Reported measurements

BiF3 (P-43m, Z = 4, diffraction) | measured | volume of the unit cell 200.5 Å³
C7H7IN2O3 (P-1, 40 atoms per cell, 120 K, diffraction) | measured | volume of the unit cell 451.5 Å³
N2H14SnC4Cl4 (P21/c, 50 atoms per cell, 202 K, diffraction) | measured | volume of the unit cell 583.5 Å³
Zn2SiO4 (willemite, R-3, hexagonal axes, 126 atoms per cell) | measured | volume of the unit cell 1578 Å³
H7C4Cl3O (P21/c, Z = 4, 150 K, diffraction) | measured | volume of the unit cell 804.2 Å³
Sc2SO2 (P63/mmc, 10 atoms per cell, diffraction) | measured | volume of the unit cell 134.3 Å³
K2Sb2SO4F6 (P21/c, 60 atoms per cell, diffraction) | measured | volume of the unit cell 980.5 Å³
ZrIn3 (I4/mmm, Z = 2) | measured | volume of the unit cell 175.8 Å³